DFT results

orthorhombic perovskite ScNdO3, n-type carriers
functional: HSE06 hybrid DFT
Seebeck coefficient at 600 K (doping 1e+18 per cm³): -778 μV/K
Seebeck coefficient at 600 K (doping 1e+19 per cm³): -580 μV/K
Seebeck coefficient at 600 K (doping 1e+20 per cm³): -382 μV/K
Seebeck coefficient at 600 K (doping 1e+21 per cm³): -192 μV/K

C11H12BrClN2O2 (P-1)
functional: HSE06 hybrid DFT
calculated band gap: 3.86 eV

WFe3Al2 (P4/mmm)
functional: r2SCAN meta-GGA
permittivity at 633 nm (ε1): 0.97
permittivity at 633 nm (ε2): 20

Pt2LuB (P6_222), n-type carriers
functional: r2SCAN with spin–orbit coupling
remark: The undoped crystal's own electrons and holes change the coefficient by 10 μV/K or more up to 10²⁰ per cm³ at 300 K, up to 10²¹ at 600 K and up to 10²¹ at 900 K, and the second set's often at heavier doping and lower temperature too. Those values, of which some even have their sign reversed, hang on the overlap, and on giving electrons and holes the same relaxation time. r2SCAN can close a real gap. HSE06 gives these bands no gap
highest power factor over relaxation time (300 K): 4.6 ×10¹⁰ W/(m K² s)
highest power factor over relaxation time (600 K): 13 ×10¹⁰ W/(m K² s)
highest power factor over relaxation time (900 K): 21 ×10¹⁰ W/(m K² s)

bismuthinite (Bi2S3)
functional: r2SCAN+D3(BJ)
mean electron effective mass: 0.49 electron masses
measured: electron mass 0.76 m_e (polycrystal, 3.4e+19 carriers per cm³, 295 K)

Au5Ca (P6/mmm), Pd_Au (8-fold site), 1 out of 30
functional: HSE06 hybrid DFT
remark: doubtful: it includes the strain energy of another functional's geometry
substitution energy: -0.63 eV

MnSeF (P3m1)
functional: r2SCAN+rVV10
bulk modulus: 38 GPa

VMg2LaN4 (Pmn2_1)
functional: r2SCAN meta-GGA
remark: signs depend on the cell's orientation
second-harmonic coefficient (d33): -14.2 pm/V
second-harmonic coefficient (d31): 13.2 pm/V
second-harmonic coefficient (d32): 5.19 pm/V

Mn4ZrP2 (P4_2/mnm)
functional: r2SCAN meta-GGA
net magnetic moment: 0.00 μB per atom

2H-AlCuO2
functional: r2SCAN meta-GGA
vibrational free energy (50 K): 78 meV/atom
vibrational free energy (100 K): 77 meV/atom
vibrational free energy (200 K): 70 meV/atom
vibrational free energy (298 K): 56 meV/atom
vibrational free energy (600 K): -18 meV/atom
vibrational free energy (1000 K): -171 meV/atom

CsAs4F13 (I-4), valence-band holes
functional: r2SCAN with spin–orbit coupling
remark: The holes are so heavy that they may hop rather than move in bands, which the calculation assumes
highest power factor over relaxation time (300 K): 6.5 ×10¹⁰ W/(m K² s)
highest power factor over relaxation time (600 K): 7.9 ×10¹⁰ W/(m K² s)
highest power factor over relaxation time (900 K): 9.2 ×10¹⁰ W/(m K² s)

TaNb2Pt3 (Pmma)
functional: r2SCAN meta-GGA
shear modulus: 125 GPa
Young's modulus: 322 GPa
Poisson ratio: 0.29
density: 16.3 g/cm³
hydrostatic bulk modulus: 253 GPa
universal anisotropy index: 0.33

TlPuO5As (C2/c)
functional: r2SCAN+U
mean Bader basin volume (Tl): 28.8 Å³
mean Bader basin volume (Pu): 16.6 Å³
mean Bader basin volume (As): 8.0 Å³
mean Bader basin volume (O): 16.2 Å³

ScCuCsBr6 (P1)
functional: HSE06 hybrid DFT
calculated least direct gap: 2.03 eV

Pd3Co4 (I4/mmm)
functional: r2SCAN meta-GGA
interband ε2 (0.5 eV): 90
interband ε2 (0.75 eV): 66
interband ε2 (1 eV): 49
interband ε2 (1.25 eV): 42
interband ε2 (1.5 eV): 38
interband ε2 (2 eV): 19

Ra2YMoO6 (Immm)
functional: r2SCAN+U
net magnetic moment: 0.00 μB per atom

GaS (R3m), (0001) facet, S termination above Ga, from the bulk band edges
functional: HSE06 hybrid DFT
surface ionization energy: 6.09 eV
measured: GaS (P63/mmc): surface ionisation energy 6.5 eV

Fe2Ba3TeO9 (P6_3mc)
functional: r2SCAN+U
free path beyond which half of the heat is carried at 300 K by the Boltzmann equation in r2SCAN+U: 22.4 nm
share of the heat-carrying phonons' scattering that is by four-phonon collisions at 300 K by the Boltzmann equation in r2SCAN+U: 8.5 %

Cu2PdLa (R3m)
functional: PET-OMat-S (machine-learned potential)
lowest optical phonon at the zone centre (negative if imaginary): 75.87 cm⁻¹

Sn4PtIr3Ca2 (P-4m2)
functional: r2SCAN meta-GGA
reflectance (450 nm): 45 %
reflectance (550 nm): 54 %
reflectance (633 nm): 62 %
reflectance (650 nm): 62 %

Zn4Cd2S5Se (R3m)
functional: DFT-LDA
hole mass (harmonic mean over directions): 0.333 m_e

Li2B4O7 (I4_1cd), T = 300 K
functional: r2SCAN meta-GGA
lattice thermal conductivity (a): 3.2 W/(m K)
lattice thermal conductivity (b): 3.2 W/(m K)
lattice thermal conductivity (c): 2.1 W/(m K)

Ni2PtCo3W2 (Pmm2), uniaxial [001] strain of -1.5%
functional: DFT (PBEsol)
volume: 12.0 Å³ per atom

YbLiCs2At6 (Fm-3m)
functional: HSE06 hybrid DFT
calculated band gap: 0.47 eV